r2SCAN+rVV10 run on C15H8F5NO3 (P21) finished: hull distance = 396 meV atom⁻¹, atomization energy per atom = 5.17 eV/atom, crystallographic density Dx = 1.73 g cm⁻³
PBEsol, of the electrons alone, at long wavelengths run on orthorhombic Sc4TaNb3O16 (Pmm2) finished: index of refraction = 2.375, birefringence δ = 0.079
r²SCAN run on black dioptase (CuSiO3), (11-20) facet, 2 O termination above Si finished: sphere-integrated magnetic moment of the topmost copper atoms = 0.20 μB
r²SCAN run on orthorhombic ordered SrGe1.5Si0.5 (Fmmm) finished: intensity reflection coefficient at 450 nm = 43 %, intensity reflection coefficient at 550 nm = 41 %, intensity reflection coefficient at 633 nm = 45 %, intensity reflection coefficient at 650 nm = 46 %
r2SCANh run on monoclinic Ba2Bi2O5 (P21/c), under 3 GPa pressure finished: calculated band gap Eg = 2.75 eV
HISS run on trigonal InAl3PAs3(11-20) slab (P3m1), 4.0-Å-thick slab finished: calculated band gap Eg = 2.91 eV
HSE06 run on monoclinic Tl3Ce2YS6 (C2/m) finished: calculated minimum direct band gap = 2.70 eV
r²SCAN run on CaPdGe (Pnma) finished: perceptual lightness L* = 71, a* coordinate in CIELAB color space = 21, b* coordinate in CIELAB colour space = 4, colour coordinate C* (CIELAB) = 21
r2SCAN+SOC run on tetragonal ZrPd8 (I4/mmm) finished: volume = 15.4 A^3/atom
r2SCAN+rVV10 run on tetragonal Ba5Bi3F (I4/mcm), temperature: 300 K finished: upper cut-off frequency enclosing 50% of the integrated spectral thermal conductivity κ(ω) for 100 nm grains = 30 cm^-1, upper cut-off frequency enclosing 90% of the integrated spectral thermal conductivity κ(ω) for 100 nm grains = 84 cm^-1
EAM (force field) run on Ni4Al (Imma), (001) surface, 17.8 Å film finished: surface energy γ = 1.81 J m-2
optB86b-vdW run on rhombohedral PtTe (R-3m) finished: volume = 23.2 A^3/atom; vs experiment: volume 22.65 Å³/atom (diffraction)